{"formula": "rhombohedral Fe3 O24 P6 W1", "sg": "R3, no. 146", "xc": "r2SCAN+U", "net spin magnetic moment including spin–orbit interaction [μB per formula unit]": 8.00}
{"formula": "chalcopyrite-type NaPN2", "case": "electrons as charge carriers", "xc": "r2SCAN + spin-orbit coupling", "S (600 K, doping 1e+18 cm⁻³) [μV K⁻¹]": -576, "S (600 K, doping 1e+19 cm⁻³) [μV K⁻¹]": -378, "S (600 K, doping 1e+20 cm⁻³) [μV K⁻¹]": -191, "S (600 K, doping 1e+21 cm⁻³) [μV K⁻¹]": -63}
{"formula": "RbDyO2 (10-14) (R-3m) grown on HfO2 (110) (Pca2_1)", "xc": "r2SCAN+rVV10 with HSE06 band edges", "remark": "4f levels left out", "valence band offset (RbDyO2 relative to HfO2) [eV]": 0.91, "conduction band offset (RbDyO2 relative to HfO2) [eV]": -0.09}
{"formula": "MoWSe2Te2", "sg": "P-6m2", "xc": "SOGGA", "remark": "doubtful", "directionally averaged hole effective mass (harmonic mean) [m₀]": 0.942}
{"formula": "alpha-LiNbWO6", "xc": "r2SCAN", "E_f [eV atom⁻¹]": -2.6}
{"formula": "tetragonal O2 Ta3", "sg": "P4/mmm, no. 123", "case": "(1 1 1) surface", "xc": "r2SCAN", "workfunction [eV]": 4.0}
{"formula": "orthorhombic Ir1 Sr1", "sg": "Cmcm, no. 63", "xc": "r2SCAN", "density of states at the Fermi level [per eV per atom]": 0.44}
{"formula": "monoclinic silver monofluorophosphate", "sg": "C2/c, no. 15", "xc": "r2SCAN + spin-orbit coupling", "remark": "The undoped crystal's own electrons and holes change the coefficient by 10 μV/K or more up to 10¹⁸ per cm³ at 900 K, and the second set's often at heavier doping and lower temperature too. Those values hang on the gap, and on giving electrons and holes the same relaxation time. r2SCAN usually makes a gap too narrow. HSE06 gives these bands a gap of 2.65 eV; The holes are so heavy that they may hop rather than move in bands, which the calculation assumes", "thermoelectric power of the undoped crystal at 900 K [μV K⁻¹]": -725}
{"formula": "triclinic C7H7CeN2O8", "sg": "P-1, no. 2", "xc": "HSE06", "theoretical VBM–CBM gap [eV]": 2.2}
{"formula": "orthorhombic copper(II) oxide", "sg": "Cmce, no. 64", "xc": "PBEsol", "average volume per atom [Å^3/atom]": 10, "experiment": "CuO (C2/c): volume 10.13 Å³/atom (diffraction)"}
{"formula": "monoclinic Co2 Ge2 La2 N1", "sg": "C2/m, no. 12", "xc": "r2SCAN", "E_f [eV atom⁻¹]": -0.8}
{"formula": "MgNiO3", "sg": "R-3", "xc": "r2SCAN+U", "bulk modulus K [GPa]": 187}
{"formula": "orthorhombic Bi1 Mg2 N1", "sg": "Pnma, no. 62", "xc": "HSE06", "theoretical VBM–CBM gap [eV]": 0.0}
{"formula": "monoclinic Cu2 In2 Pd3", "sg": "C2/m, no. 12", "xc": "r2SCAN", "ρλ along the worst axis [×10⁻¹⁶ Ω m²]": 11.3}
{"formula": "rhombohedral Mn1 Sc3 Se8 Tl4", "sg": "R-3m, no. 166", "xc": "HSE06", "theoretical VBM–CBM gap [eV]": 0.0}
{"formula": "tetragonal Ge1 S4 Si1", "sg": "I-4, no. 82", "case": "P_Si, at the chemical potential limit most favorable to the defect", "xc": "r2SCAN with HSE06 band edges", "remark": "further charges may be stable", "formation energy E_f of the defect with charge +1 for a Fermi level at the top of the valence band [eV]": -1.48, "formation energy E_f of the defect with charge 0 for a Fermi level at the top of the valence band [eV]": 1.20, "formation energy E_f of the defect with charge -1 for a Fermi level at the top of the valence band [eV]": 3.78}
{"formula": "tetragonal Cu1 Mn1 Zn6", "sg": "P4/mmm, no. 123", "case": "+3% (001) biaxial strain, out-of-plane dimension fixed", "xc": "PBEsol+DMFT", "largest local d moment surviving at long times in the paramagnet [μ_B]": 2.859, "instantaneous d-shell moment (maximum over sites) [μ_B]": 3.102}
{"formula": "21R-SiC", "sg": "R3m", "case": "Al on Si's site, site 3a at 0 0 0.24, in the growth that favours it most", "xc": "r2SCAN with HSE06 band edges", "remark": "further charges may be stable", "formation energy with the Fermi level at midgap [eV]": 0.79}
{"formula": "rhombohedral Al1 Ba1 Ca1 Cu1", "sg": "R3m, no. 160", "case": "Ni_Al, substituted fraction x = 1/7", "xc": "HISS", "N(E) within ~0.4 eV of E_F [states/eV per atom]": 0.699}
{"formula": "monoclinic Cu1 Ir1 O6 Zn2", "sg": "P2_1/c, no. 14", "case": "(0 0 1) surface, terminated by Zn over O, from the bulk band edges", "xc": "r2SCAN", "VBM depth below vacuum [eV]": 5.3}
{"formula": "orthorhombic Fe1 Ni5 Pd12", "sg": "Cmmm, no. 65", "xc": "r2SCAN", "saturation magnetization [T]": 0.57, "spin polarisation at the Fermi level [%]": -69}
{"formula": "tetragonal Al8 Cu4 Zr1", "sg": "I4/mmm, no. 139", "xc": "r2SCAN", "orbital-resolved DOS at E_F for Zr 4d (eV⁻¹ per Zr atom)": 1.00, "orbital-resolved DOS at E_F for Cu 3d (eV⁻¹ per Cu atom)": 0.055, "orbital-resolved DOS at E_F for Al 3p (eV⁻¹ per Al atom)": 0.16}
{"formula": "MgPd6Bi", "sg": "P4/mmm", "xc": "r2SCAN", "plasma energy ħω_p [eV]": 4.1, "rms Fermi velocity [×10⁶ m/s]": 0.41, "ω_log [meV]": 9.5, "Allen–Dynes root-mean-square phonon frequency ω_2 [meV]": 12, "λ⟨ω²⟩ [meV²]": 40, "phonon energy ħω where cumulative λ(ω) reaches λ/2 [meV]": 10}
{"formula": "trigonal Co1 Cu1 Ga6 Ni2", "sg": "P3m1, no. 156", "case": "(01-12) surface", "xc": "r2SCAN", "ΔE_ads of undissociated H2O at the r²SCAN level [eV]": -0.45}
{"formula": "CsBeI3", "sg": "C2/m", "xc": "r2SCAN+rVV10", "theoretical VBM–CBM gap [eV]": 4.6}
{"formula": "triclinic Cl8 Cs1 Cu2 Sn1", "sg": "P-1, no. 2", "xc": "r2SCAN+rVV10", "magnetization M [μB/atom]": 0.0}
{"formula": "Pd5Pt6Zn", "sg": "Immm", "xc": "r2SCAN", "volume-normalised absorption cross-section of a small spherical particle in water over 400–700 nm [μm²/μm³]": 13, "volume-normalised absorption cross-section of a small spherical particle in water over 700–1350 nm [μm²/μm³]": 2.4}
{"formula": "alpha-quartz GeO2", "sg": "P3121", "case": "Hf on Ge's site next to N on O's site", "xc": "HSE06", "remark": "the host may rearrange around Hf_Ge–N_O(+2)", "net spin moment at charge +2 [μ_B]": 1}
{"formula": "zinc-blende ZnSe", "case": "v_Se", "xc": "HSE06", "metastable charge-state transition level (2+/+) referenced to the VBM [eV]": 1.88, "metastable charge-state transition level (2+/+) under the CBM [eV]": 0.53, "metastable charge-state transition level (+/0) referenced to the VBM [eV]": 0.93, "metastable charge-state transition level (+/0) under the CBM [eV]": 1.49}
{"formula": "Ti2NbIn2", "sg": "C2/m", "xc": "r2SCAN", "electric field gradient (EFG) V_zz at titanium nuclei [×10²¹ V/m²]": 1.73, "η_Q(Ti)": 0.44, "absolute value of the nuclear quadrupole coupling constant of titanium [MHz]": 10.3, "maximum titanium nuclear quadrupole resonance (NQR) frequency [MHz]": 2.17, "electric field gradient (EFG) V_zz at niobium nuclei [×10²¹ V/m²]": 5.87, "η_Q(Nb)": 0.95}
{"formula": "triclinic Cs2 Li2 O4 Si1", "sg": "P-1, no. 2", "xc": "HSE06", "theoretical E_g^dir [eV]": 5.69}
{"formula": "YNiAl2", "sg": "Cmcm", "case": "(041) surface, no spin", "xc": "r2SCAN", "workfunction [eV]": 3.7}